Simulation summary

crystal & space group & case & theory & remark & result & experiment \\
\hline
C12H8O4 & P-1 & - & r²SCAN+rVV10 & - & volume 9.1 Å³/atom & volume = 9.79 Å³/atom (diffraction) \\
BaLa5Sn3 & P6_3/mcm & - & r2SCAN & - & states at the Fermi level per eV per atom of its element (Ba 5d) 1.30; states at the Fermi level per eV per atom of its element (La 5d) 0.73; states at the Fermi level per eV per atom of its element (La 4f) 0.088; states at the Fermi level per eV per atom of its element (Sn 5s) 0.015; states at the Fermi level per eV per atom of its element (Sn 5p) 0.16 & - \\
AlMo & Fd-3m & (001) surface, film thickness 9.3 Å & r2SCAN & - & surface energy 2.42 J/m2 & - \\
AsFNi & P2_1 & - & r²SCAN and PBEsol+U & signs depend on the cell's orientation & piezoelectric strain coefficient (d14) 0.2 pC/N; piezoelectric strain coefficient (d16) -0.4 pC/N; piezoelectric strain coefficient (d21) 4.2 pC/N; piezoelectric strain coefficient (d22) -5.1 pC/N; piezoelectric strain coefficient (d23) 1.0 pC/N; piezoelectric strain coefficient (d25) -4.4 pC/N & - \\
Cl6Ga2HgRb2 & P-1 & - & r²SCAN+rVV10 & - & energy above hull 77 meV/atom; cohesive energy 3.02 eV/atom; density 3.29 g/cm³; formation energy with spin-orbit coupling -1.522 eV/atom & - \\
As2MoTe2 & P3m1 & - & optB86b-vdW & - & formation energy -0.13 eV/atom & - \\
β-MoSi2 & - & (10-10) surface, top layer 2 Si, then Si, from the bulk band edges & HSE06 & - & surface ionization energy 4.45 eV & - \\
hcp Co & - & - & r2SCAN & - & net magnetic moment 1.72 μB/atom & saturation moment per atom = 1.7 μB (bulk) \\
Be2S3TeZn2 & Cm & - & BEEF-vdW & - & energy of mixing from BeZnTe2 and BeZnS2 in the R3m structure 14.80 meV/atom & - \\
La2NiGa & P21/m & - & r2SCAN & - & reflectance (450 nm) 54 %; reflectance (550 nm) 54 %; reflectance (633 nm) 54 %; reflectance (650 nm) 54 % & - \\
MgSnY & I4/mmm & (112) surface & r2SCAN & - & work function 4.02 eV & - \\
As4BaSr & Pm & - & r²SCAN+rVV10 & - & mean on site force constant (Ba) 78 N/m; mean on site force constant (Sr) 76 N/m; mean on site force constant (As) 100 N/m & - \\
F10NbP & P-1 & - & r²SCAN+rVV10 & - & elastic constant (C11) 40.1 GPa; elastic constant (C12) 13.8 GPa; elastic constant (C13) 8.6 GPa; elastic constant (C22) 22.3 GPa; elastic constant (C23) 5.1 GPa; elastic constant (C33) 25.3 GPa & - \\
Bi2In2Se5 & P-3m1 & - & r²SCAN+rVV10 & - & elastic constant (C11) 80.6 GPa; elastic constant (C12) 30.2 GPa; elastic constant (C13) 27.8 GPa; elastic constant (C33) 44.7 GPa; elastic constant (C44) 18.6 GPa; elastic constant (C14) -6.5 GPa & - \\
Ge2OF2 & C2/m & - & r²SCAN+rVV10 & - & gap slope with pressure -187 meV/GPa; theoretical gap slope with log volume 3.47 eV; theoretical least direct gap slope with log volume 1.89 eV; hydrostatic bulk modulus 18.6 GPa & - \\
GeTe4Zr & Cmc2_1 & - & r²SCAN+rVV10 & - & elastic constant (C11) 89.6 GPa; elastic constant (C12) 14.2 GPa; elastic constant (C13) 13.9 GPa; elastic constant (C22) 31.1 GPa; elastic constant (C23) 14.9 GPa; elastic constant (C33) 73.7 GPa & - \\
CaO6SnTi2 & Amm2 & - & HSE06 & - & theoretical least direct gap 2.99 eV; density 4.51 g/cm³; energy above competing phases 44 meV/atom & - \\
SnTe5 & C2/m & - & r²SCAN+rVV10 & - & elastic constant (C11) 29.3 GPa; elastic constant (C12) 11.5 GPa; elastic constant (C13) 15.8 GPa; elastic constant (C22) 63.2 GPa; elastic constant (C23) 27.3 GPa; elastic constant (C33) 56.7 GPa & - \\
FeO4Sb & Cmmm & - & LDA+U & - & net magnetic moment 0.83 μB/atom & - \\
Ba2O2Sb3Sr5 & I4/mmm & - & r²SCAN+rVV10 & - & formation energy -1.86 eV/atom & - \\
Li2O4Rb2Th & C2/m & S_{O} (4-fold site), 1-in-16 replacement & SevenNet-l3i5 (machine-learned potential) & - & substitution energy 2.03 eV & - \\
Ag3Al2InY6 & Immm & - & r2SCAN & - & lowest optical phonon at the zone centre (negative if imaginary) 28.72 cm⁻¹ & - \\
ilmenite-type Cl3MnNa & - & - & HSE06 & - & lattice constant a 6.628 Å; lattice constant c 18.74 Å; density 2.575 g/cm³; mean distance to the nearest neighbour 2.575 Å; shortest distance from Cl to its first shell of neighbours 2.530 Å; longest distance from Cl to its first shell of neighbours 2.915 Å & a = 6.591, c = 18.627 Å (ilmenite type, single crystal, single-crystal X-ray diffraction), density = 2.62 g/cm³ (ilmenite type, 293 K, immersion in toluene) \\
KEr(SO4)2 & P21/c & (010) surface, ending in O over K & r2SCAN & - & filled surface states above valence top 0.11 eV; tensile surface stress averaged over directions 1.1 N/m & - \\